At the r²SCAN level, Ca2InOsO6 (P2_1/c, no. 14) shows a maximum local magnetic moment of 1.38 μB, a μ_0M_s of 0.00 T and a lowest energy among non-FM spin configurations, referenced to FM of -15 meV per magnetic atom. According to r²SCAN, NpOSe (P4/nmm, no. 129) (remark: the magnetic order is undecided) has a maximum local magnetic moment of 2.74 μB, a μ_0M_s of 0.66 T, a Fermi-level spin polarization magnitude of 92 % and a lowest energy among non-FM spin configurations, referenced to FM of 3 meV per magnetic atom. According to r²SCAN, TiRhGa (F-43m, no. 216) (remark: the magnetic order is undecided) has a maximum local magnetic moment of 0.84 μB, a μ_0M_s of 0.33 T, a Fermi-level spin polarization magnitude of 56 % and a lowest energy among non-FM spin configurations, referenced to FM of 62 meV per magnetic atom. At the r²SCAN level, CuPdO2 (I4_1/amd, no. 141) shows a maximum local magnetic moment of 0.53 μB, a μ_0M_s of 0.00 T, a Fermi-level spin polarization magnitude of 0.0 % and a lowest energy among non-FM spin configurations, referenced to FM of -21 meV per magnetic atom. At the r²SCAN level, MgCr2Be3 (P6_3/mmc, no. 194) shows a maximum local magnetic moment of 3.25 μB, a μ_0M_s of 0.00 T, a Fermi-level spin polarization magnitude of 0.0 % and a lowest energy among non-FM spin configurations, referenced to FM of -893.9 meV per magnetic atom. According to r2SCAN+U, Li3Mn2Sc3O8 (P3m1, no. 156) has a maximum local magnetic moment of 3.93 μB, a μ_0M_s of 0.00 T and a lowest energy among non-FM spin configurations, referenced to FM of -201 meV per magnetic atom. At the r²SCAN level, NiTeO4 (P2_1/c, no. 14) shows a maximum local magnetic moment of 1.64 μB, a μ_0M_s of 0.00 T and a lowest energy among non-FM spin configurations, referenced to FM of -31 meV per magnetic atom. At the r2SCAN+U level, nickel ferrite (C2/m, no. 12) shows a maximum local magnetic moment of 3.95 μB. Experiment gives NiFe2O4 (inverse spinel, Fd-3m) an ordered moment of 4.73 μB (for Fe, octahedral B site, neutron diffraction). According to r2SCAN+rVV10, Mn5Ga2Sn (Imm2) has a maximum local magnetic moment of 3.72 μB, a μ_0M_s of 0.00 T, a Fermi-level spin polarization magnitude of 0.0 % and a lowest energy among non-FM spin configurations, referenced to FM of -103 meV per magnetic atom. According to r²SCAN, ScZnH (P4/mmm, no. 123) has a maximum local magnetic moment of 0.29 μB, a μ_0M_s of 0.00 T, a Fermi-level spin polarization magnitude of 0.0 % and a lowest energy among non-FM spin configurations, referenced to FM of -18 meV per magnetic atom. At the r²SCAN level, K4Ag5O10 (P2/m, no. 10) (remark: the magnetic order is undecided) shows a maximum local magnetic moment of 0.10 μB, a μ_0M_s of 0.04 T, a Fermi-level spin polarization magnitude of 93 % and a lowest energy among non-FM spin configurations, referenced to FM of 2.9 meV per magnetic atom. According to r²SCAN, CrCuB (Cmcm) has a maximum local magnetic moment of 1.54 μB, a μ_0M_s of 0.67 T, a Fermi-level spin polarization magnitude of 7 % and a lowest energy among non-FM spin configurations, referenced to FM of 50 meV per magnetic atom. According to r2SCAN+U, LiFe2F6 (C2/m) (remark: the magnetic order is undecided) has a maximum local magnetic moment of 4.04 μB, a μ_0M_s of 0.11 T and a lowest energy among non-FM spin configurations, referenced to FM of -31 meV per magnetic atom. According to r²SCAN, Zr3Ti3RuZn2 (P-62m, no. 189) has a maximum local magnetic moment of 0.60 μB, a μ_0M_s of 0.28 T, a Fermi-level spin polarization magnitude of 1 % and a lowest energy among non-FM spin configurations, referenced to FM of 8.3 meV per magnetic atom. At the r²SCAN level, cubic quadruple perovskite LaMn7O12 shows a maximum local magnetic moment of 3.41 μB, a μ_0M_s of 1.57 T and a Fermi-level spin polarization magnitude of 100 %. Experimentally, LaMn7O12 (C2/m) has a net moment of 0.2 μB/atom (a remanent moment, at a low temperature, by magnetisation measurements, on a polycrystal). Experimentally, LaMn7O12 (monoclinic quadruple perovskite I2/m, C2/m) has an ordered moment of 3.86 μB (for Mn, 1.5 K, neutron powder diffraction). At the r²SCAN level, HgOs3O9 (P-3m1) shows a maximum local magnetic moment of 0.43 μB, a μ_0M_s of 0.00 T and a Fermi-level spin polarization magnitude of 0.0 %.